Q: What does r²SCAN give for zinc-blende ZnS ((001) biaxial strain, ε = -1.5%)?
A: The volume is 19.3 Å³/atom.
Measurements on unstrained ZnS (F-43m) find a volume of 20.51 Å³/atom (diffraction).

Task: estimate the PET-OMat-S (machine-learned potential) result for simple cubic Bi.
Answer: volume 35.3 Å³/atom
When Bi (R-3m) is measured, the volume is 35.38 Å³/atom (diffraction).